r2SCAN meta-GGA predicts that Y2Ni2Zn (C2/c) has a unscreened plasma energy of free electrons of 2.92 eV, a least unscreened plasma energy over polarisations of 2.45 eV, a lowest plasmon of 13.20 eV, a plasmonic quality −ε1/ε2 at 633 nm of 0.22, a sunlight absorbed by an opaque piece of 38 % and a daylight through a 10 nm film of 25 %.

r2SCAN meta-GGA gives Sr3Rh4Sn4 (I-43m) a shear modulus of 32.2 GPa, a Young's modulus of 86.0 GPa, a Poisson ratio of 0.33, a density of 7.15 g/cm³, a hydrostatic bulk modulus of 86.2 GPa and a universal anisotropy index of 0.01.

r2SCAN+rVV10 gives Tl2TiBr6 (P21/c) a mean Bader basin volume (Tl) of 30.4 Å³, a mean Bader basin volume (Ti) of 9.1 Å³ and a mean Bader basin volume (Br) of 33.2 Å³.

r2SCAN+rVV10 predicts that Li2TlBr3 (P-4m2) has a hole mass (in the ab plane) of 1.1 m_e and a hole mass (along c) of 3.7 m_e.

HSE06 hybrid DFT gives Be4Te3Se (001) (P-4m2) (half a plane of Be termination above Te, Be and Se, from the bulk band edges) a surface electron affinity of 2.81 eV.

DFT-LDA gives an O_N center (next to 1 In and 5 Sc) in Sc4InGaN6 (Pm) (1 in 12) (remark: doubtful: it includes the strain energy of another functional's geometry) a substitution energy of -2.45 eV.

r2SCAN meta-GGA predicts that RbKCdH4 (Cmcm) has a volume of 20.4 Å³ per atom.

HSE12s predicts that NbNiSi2 (P4/nmm) (remark: doubtful; without LO-TO splitting) has a highest zone-center phonon of 392 cm⁻¹.

r2SCAN meta-GGA gives Cu3AsS4 (Pmn21) an energy above hull of 24 meV/atom, a cohesive energy of 3.58 eV/atom and a density of 4.52 g/cm³. Measurements on it find a density of 4.4 g/cm³ (enargite, mineral, specific gravity).

r2SCAN+rVV10 shifted to the HSE06 gap predicts that Ba4In2Te2Se5 (P4/mbm) has a refractive index at long wavelengths of 2.51, an electronic permittivity of 6.30, a refractive index at 589 nm of 2.71, a birefringence at long wavelengths of 0.109, a birefringence at 589 nm of 0.137 and an onset of direct absorption at 1 per μm of 2.95 eV.

r2SCAN+U+rVV10 predicts that Fe2PuCl8 (C2/m) has a formation energy of -1.49 eV per atom.

HSE06 hybrid DFT gives LaCuGe (P-6m2) a lowest optical phonon at the zone centre (negative if imaginary) of 99.88 cm⁻¹.

r2SCAN meta-GGA gives Ta5W (C2/m) an elastic constant (C44) of 69.9 GPa, an elastic constant (C55) of 74.2 GPa, an elastic constant (C66) of 74.3 GPa, an elastic constant (C15) of -4.3 GPa, an elastic constant (C25) of 5.5 GPa and an elastic constant (C35) of -0.1 GPa.

r2SCAN meta-GGA gives Ca2Pt3ZnSn4 (P-4m2) a nearest neighbours (Pt–Sn) of 2.61 Å, a nearest neighbours (Zn–Sn) of 2.69 Å and a nearest neighbours (Ca–Sn) of 3.39 Å.

r2SCAN+rVV10 gives EuMg2Bi2 (P-3m1) (at 300 K) a cubic forces at classical thermal displacements percent of harmonic of 21, a four phonon percent of heat carrying phonons scattering of 23 and a tunnelling percent of conductivity of 1.

r2SCAN meta-GGA predicts that BeH2 (Ibam) has a magnetic moment of 0.00 μB per atom.

r2SCAN meta-GGA predicts that Au2PtIn (P4/mmm) has a states at the Fermi level per eV per atom of its element (Au 5d) of 0.17, a states at the Fermi level per eV per atom of its element (Pt 5d) of 0.58, a states at the Fermi level per eV per atom of its element (In 5s) of 0.075 and a states at the Fermi level per eV per atom of its element (In 5p) of 0.60.

r2SCAN meta-GGA predicts that a dilute Zr solute in NiSi2 (Fm-3m) (remark: it replaces Si) has a heat of solution at saturation of 2.35 eV and a change of volume of 12.3 Å³ per solute atom.

r2SCAN meta-GGA predicts that AuCr2Se4 (Fd-3m) (at 600 K) (remark: metallic, and in good metals electrons carry most of the heat; the lattice part leaves out scattering by electrons, so may be too high) has a lattice thermal conductivity of 1.7 W/(m K), an isotopically pure lattice thermal conductivity of 1.7 W/(m K), a lattice thermal conductivity in 100 nm grains of 1.2 W/(m K), a lattice thermal diffusivity of 0.88 mm²/s, an isochoric heat capacity of 1.90 MJ/(m³ K) and a heat capacity weighted anharmonic linewidth percent of frequency of 3.9.

r2SCAN meta-GGA gives Mg3Pd4Ga4 (Immm) a shear modulus of 21.2 GPa, a Young's modulus of 59.4 GPa, a Poisson ratio of 0.40, a density of 7.02 g/cm³, a hydrostatic bulk modulus of 93.3 GPa and a universal anisotropy index of 3.5.

optB86b-vdW predicts that Heusler Cu2MnIn has a magnetic moment of 0.92 μB per atom. Experiment gives Cu2MnIn (Fm-3m) a saturation moment per atom of 1 μB.

r2SCAN meta-GGA gives Al3N2P (Cmc21) an elastic Debye temperature of 773.2 K.

r2SCAN+rVV10 gives a film of Ni (111) on Sr-ended SrMoO3 (001) (remark: this method failed its lab check) a work of separation of 1.36 J/m², a work of adhesion (at most twice the metal's surface energy) of 1.36 J/m² and a contact angle of 117 degrees.

r2SCAN meta-GGA gives Pd6GaGe (P4/mmm) an absorption of a small sphere in water (400 to 700 nm) of 11 μm²/μm³ and an absorption of a small sphere in water (700 to 1350 nm) of 2.7 μm²/μm³.

r2SCAN+rVV10 predicts that Ba2ThZrS6 (P21/c) has a quadrupole coupling size (Th) of 258 MHz, a highest NQR line (Th) of 70.5 MHz, a field gradient Vzz (Zr) of 1.34 ×10²¹ V/m², a field gradient's asymmetry (Zr) of 0.31, a quadrupole coupling size (Zr) of 5.68 MHz and a highest NQR line (Zr) of 1.67 MHz.

r2SCAN+rVV10 shifted to the HSE06 gap predicts that RbCdAuS2 (P2/c) has an onset of direct absorption at 1 per μm of 3.65 eV, a calculated onset above band gap of 0.68 eV, an onset of direct absorption at 10 per μm of 3.98 eV, a direct absorption at 589 nm of 0.00 per μm and an efficiency of an ideal solar cell 0.5 μm thick by direct absorption of 0.7 %.

DFT (PBEsol) predicts that Ru4CuAl5 (P4/m) has a volume of 13.1 Å³ per atom.

r2SCAN+rVV10 predicts that spinel CaY2S4 has a mean on site force constant (Ca) of 95 N/m, a mean on site force constant (Y) of 138 N/m and a mean on site force constant (S) of 106 N/m.

DFT (PBEsol) gives KNaTa2O6 (Amm2) (at 10 GPa) a mean electronic relative permittivity of 5.319 and a long-wavelength refractive index (mean over directions) of 2.306.

r2SCAN+rVV10 gives KAuGeS3 (P21/c) a mean Bader basin volume (K) of 21.2 Å³, a mean Bader basin volume (Au) of 26.4 Å³, a mean Bader basin volume (Ge) of 12.9 Å³ and a mean Bader basin volume (S) of 29.0 Å³.

r2SCAN+U gives gamma-MnO2 (C2/m) a calculated least direct gap of 1.41 eV. Experiment gives MnO2 (P42/mnm) a band gap of 0.26 eV (powder).

r2SCAN+rVV10 gives a-As14Sb16Se70 (at.%) (remark: a learned potential made the glass) a density of 4.76 g/cm³.